Computed values

hexagonal mercuric oxide by r2SCAN+rVV10 => energy above the ground-state hull 0.0 meV per atom, cohesive energy E_c 2.24 eV/atom, density ρ 11.21 g/cm³, E_form (SOC) -0.445 eV/atom [lab value: density 11.14 g/cm³ (trigonal), formation enthalpy -89.54 kJ/mol (red hexagonal); HgO (rhombic, Pnma): cohesive energy 2.0619 eV per atom (0 K)]
Zr6RuPd (space group I4/mmm) by r2SCAN meta-GGA => formation energy per atom -0.32 eV/atom
Cu2GeSTeSe (space group #4) by DFT-LDA => mean atomic volume 21.2 Å3/atom
MnH2C6O4S (space group #15) by r2SCAN+rVV10 => formation energy per atom -0.67 eV/atom
NiAu2AlO6 (space group #15) by r2SCAN+U => second-order elastic constant C11 355 GPa, second-order elastic constant C12 127 GPa, second-order elastic constant C13 144 GPa, second-order elastic constant C22 346 GPa, second-order elastic constant C23 68.3 GPa, second-order elastic constant C33 208 GPa
tetragonal YLF by r2SCANh => incompressibility 88 GPa [lab value: bulk modulus 81 GPa (Voigt average of ultrasonic elastic constants)]
RhAl8 (space group I4/mmm), (001) surface, 7.9 Å film by r2SCAN+SOC => work function 4.43 eV
Mg2Al3TiS8 (space group #166), 600 K by r2SCAN meta-GGA => median heat-carrier MFP 25 nm, median heat-carrier speed 3.7 km s⁻¹, median relaxation time of heat-carrying phonons 5.5 ps
AcUHfO6 (space group P-31c) by r2SCAN+U => magnetisation μ_0M 0.080 T
BaCoNiAs2 (space group #119) by r2SCAN meta-GGA => principal EFG component V_zz at the As site 1.34 ×10²¹ V/m², As quadrupolar asymmetry parameter η_Q 0.35, size of the As NMR quadrupolar coupling C_Q 10.1 MHz, highest NQR transition frequency for As 5.16 MHz
Mg6Ag5Ge (space group P2/m) by r2SCAN meta-GGA => ⟨V_Bader⟩(Mg) 6.3 Å³, ⟨V_Bader⟩(Ag) 29.6 Å³, ⟨V_Bader⟩(Ge) 32.4 Å³
Zn3TeO6 (space group R3) by r2SCAN meta-GGA (remark: signs depend on the cell's orientation) => ionic contribution to the clamped EO tensor element r33 1.54 pm/V, ionic contribution to the clamped EO tensor element r13 1.10 pm/V, ionic contribution to the clamped EO tensor element r11 0.37 pm/V, ionic contribution to the clamped EO tensor element r22 0.34 pm/V, ionic contribution to the clamped EO tensor element r51 -0.09 pm/V, ionic contribution to the clamped EO tensor element r41 -0.04 pm/V
Ba5Pt2In (space group #71) by r2SCAN meta-GGA => L* value 69, color coordinate a* 0.00, b* value 21, C* (CIELAB color) 21
In2AlNSb2 (space group P3m1) by DFT (PBEsol) => mean atomic volume 25.5 Å3/atom
amorphous In2O3, point defect Mo_In, site average by r2SCAN meta-GGA (remark: the same calculation in HSE06 failed its lab check; a learned potential made the glass; only 1 of 6 sites gave a value) => trap level E_t − E_v (2+/+) 1.80 eV
CsOsNbO6 (space group #74) by r2SCAN meta-GGA => average spin moment m_s per Os site including the moments it induces 1.98 μ_B